DFT results

With HSE06 + SOC, we obtain for holes in Ge3TeSe2 (space group P3m1) a largest ratio of power factor to scattering time at 300 K of 15 ×10¹⁰ W/(m K² s), a largest ratio of power factor to scattering time at 600 K of 43 ×10¹⁰ W/(m K² s) and a largest ratio of power factor to scattering time at 900 K of 74 ×10¹⁰ W/(m K² s).
Experimentally, unstrained Au (Fm-3m) has a plasma energy of 8.45 eV (Drude fit to optical data). With AM05, we obtain for Au (+3% uniaxial strain along [110], other dimensions held) a density of states within about 0.2 eV of the Fermi energy of 0.288 states/eV per atom, an average electron speed at the Fermi level of 13.30 10⁵ m/s, an unscreened plasma energy averaged over polarisation directions of 8.837 eV, a directionally averaged resistivity–mean free path product of 8.505 10⁻¹⁶ Ω m² and a σ_uniaxial (tensile > 0) of 5.700 GPa.
With DFT-r2SCAN, we obtain for Ba2Rh3PdSn4 (space group P-4m2) an average QTAIM charge of Ba of 1.27 e, an average QTAIM charge of Rh of -0.93 e, an average QTAIM charge of Pd of -0.69 e and an average QTAIM charge of Sn of 0.23 e.
Calculations on Er2BiTe (space group R-3m) with DFT-r2SCAN (remark: doubtful: the cell isn't fully relaxed) yield a heat of formation of -1.68 eV atom⁻¹.
Calculations on SnPb2SiO8 (space group Cmmm) with DFT-HSE06 yield a calculated band gap of 1.22 eV.
Calculations on La2ScAu2 (space group P4/mbm) with DFT-r2SCAN yield an average QTAIM charge of La of 1.35 e, an average QTAIM charge of Sc of 0.84 e and an average QTAIM charge of Au of -1.77 e.
With BLYP, we obtain for Zr3Pt2Si4 (space group C2/m) an atomic volume of 17.9 Å³/atom.
With DFT-r2SCAN, we obtain for Ba3CrO6 (space group Cmc2_1) an average frequency weighted by the Ba partial VDOS of 100 cm⁻¹, an average frequency weighted by the Cr partial VDOS of 434 cm⁻¹ and an average frequency weighted by the O partial VDOS of 374 cm⁻¹.
In experiments on GdIr2 (Fd-3m), the net moment is 2.33 μB/atom (roughly, by magnetic measurements). With BLYP, we obtain for GdIr2 (space group Fd-3m) a total magnetic moment per atom of 2.33 Bohr magnetons per atom.
Calculations on V2RhIr (space group Amm2) with DFT-r2SCAN yield a V_zz(V) of -3.73 ×10²¹ V/m², a η_Q(V) of 0.35, a V quadrupolar coupling constant C_Q (absolute value) of 4.68 MHz, a highest ν_NQR(V) of 0.991 MHz, a V_zz(Rh) of -1.57 ×10²¹ V/m² and a η_Q(Rh) of 0.63.
Calculations on BaTe3O8 (space group C2/c) with DFT-r2SCAN yield an energy above the convex hull of 17 meV/atom, a cohesive energy of the solid of 4.14 eV atom⁻¹, a ρ_calc of 5.64 g/cc and a formation energy per atom including spin-orbit coupling of -1.492 eV atom⁻¹.
With DFT-r2SCAN, we obtain for Hf5Sb (space group C2/m) an average QTAIM charge of Hf of 0.29 e and an average QTAIM charge of Sb of -1.46 e.
Calculations on SiOF2 (space group Pbcm) with r²SCAN+rVV10 shifted to the HSE06 gap yield a long-wavelength limit of the optical refractive index n_∞ of 1.40, an ε_∞ of 1.97, a refractive index at a wavelength of 589 nm of 1.41, a long-wavelength refractive-index anisotropy of 0.022, a Δn at 589 nm of 0.023 and a ν_d of 110.
With r²SCAN with HSE06 band edges, we obtain for aluminum replacing germanium (Al(Ge)) in SnGe3O8 (space group Immm) (site 4f at 0.25 0.5 0) (remark: further charges may be stable) a (0/1-) acceptor level above the valence band of 0.86 eV and a (0/1-) acceptor level below the conduction band of 2.41 eV.
With DFT-r2SCAN, we obtain for Zr2AuZn (space group P4/mmm) a 4d-projected electron count per Zr site in the occupied bands of 3.3, a centre of gravity of the occupied Zr 4d states with respect to the Fermi energy of -1.72 eV, a 5d-projected electron count per Au site in the occupied bands of 9.6, a centre of gravity of the occupied Au 5d states with respect to the Fermi energy of -5.14 eV, a 3d-projected electron count per Zn site in the occupied bands of 9.9 and a centre of gravity of the occupied Zn 3d states with respect to the Fermi energy of -7.04 eV.
Calculations on CrPd5S (space group P4/mmm) with DFT-r2SCAN (remark: metallic, and in good metals electrons carry most of the heat) yield a Pugh's ratio B/G of 3.34, a longitudinal sound velocity v_L of 4.78 km s⁻¹, a shear wave velocity of 2.21 km s⁻¹, a Debye velocity of 2.49 km s⁻¹, a Debye characteristic temperature of 299 K and a κ_L,min of 0.83 W/m-K.